Calculated properties

Within r²SCAN+D3(BJ), XeF2 in I4/mmm (at 2 GPa) is found to have a V/N of 19 Å3/atom.
Within r²SCAN shifted to the HSE06 gap, MgPuO4 in P21/c is found to have a refractive index at 589 nm in a direction 12° from the a axis of 2.29, a real part of the refractive index for E ∥ b at 589 nm of 2.42 and a principal refractive index at 589 nm (axis inclined 13° to c) of 2.62.
Measurements on NiWO4 (P2/c) find a volume of 10.65 Å³/atom (diffraction). Within WC, NiWO4 in P2/c is found to have a V/N of 10 Å3/atom.
BaSrCo2Rh4In8 in P2/m, No. 10 was studied in DFT (PBEsol), where its V/N equals 21 Å3/atom.